LaRuIn5 (P4/mmm, No. 123), neutral point defect V_In (12-fold site), 28 atoms per supercell, pure elements as reference
functional: r²SCAN+SOC
ΔE_f: 1.72 eV

Er2MgNi2 (R-3, No. 148)
functional: r²SCAN
E_form: -0.31 eV atom⁻¹

iron oxychloride (FeOCl) (Pmmn, No. 59)
functional: r²SCAN+U+rVV10
E_form: -1.42 eV atom⁻¹
lab value: formation enthalpy = -414.2 kJ/mol, or -1.431 eV/atom (powder, 298 K, calorimetry)

SrSi (Cmcm)
functional: r²SCAN
shear modulus G: 34.5 GPa
modulus of elasticity in tension: 82.5 GPa
Poisson ratio: 0.20
calculated density: 3.45 g/cm3
bulk modulus: 44.5 GPa
universal anisotropy index (5G_V/G_R + K_V/K_R − 6): 0.20
lab value: SrSi (CrB type (CaSi isotype), Cmcm): density = 3.39 g/cm³ (single crystal)

SrZnBi2 (I4/mmm, No. 139), neutral point defect C_i, 32 atoms per supercell, pure elements as reference
functional: optB88-vdW
remark: doubtful: it includes the strain energy of another functional's geometry
ΔE_f: 4.16 eV

Ti2Rh (I4/mmm), -1.2% biaxial strain in the (001) plane
functional: HSE06
min. optical phonon freq. at Γ (imag. as negative): 180.4 cm^-1

yttrium scandate (YScO3) (Imma, No. 74), pressurized to 15 GPa
functional: r²SCAN+D3(BJ)-ATM
min. optical phonon freq. at Γ (imag. as negative): -121.6 cm^-1
average electronic part of the relative permittivity: 4.398
isotropically averaged refractive index n(λ → ∞): 2.097

LuMo5 (P4/mmm), +1% uniaxial strain along [100]
functional: HSE12+SOC
atomic volume: 16.9 Å³ per atom

CH3NH3AsO2·H2O (P21), (001) surface, ending in H over 2 H (out of 3 H) and C, from the bulk band edges
functional: r²SCAN+rVV10
surface ionization potential: 4.56 eV

Na6NiF8 (Fm-3m)
functional: r²SCAN+U shifted to the HSE06 gap
long-wavelength index of refraction: 1.36
high-frequency dielectric constant: 1.84
real part of the complex refractive index at 589 nm: 1.36
ν_d: 85
threshold energy for direct absorption of 1 per micrometer: 8.07 eV
calculated excess of the optical onset over the energy gap: 1.55 eV

P4/mmm MnPt(110) on P6422 TaSi2(0001)
functional: r²SCAN+rVV10
W_sep: 3.85 J/m^2
shortest distance across the interface: 2.46 Å
contact potential: 0.183 eV

nickel orthotellurate (Ni3TeO6) (R3, No. 146)
functional: MS2
atomic volume: 10.3 Å³ per atom
lab value: volume = 10.34 Å³/atom (diffraction)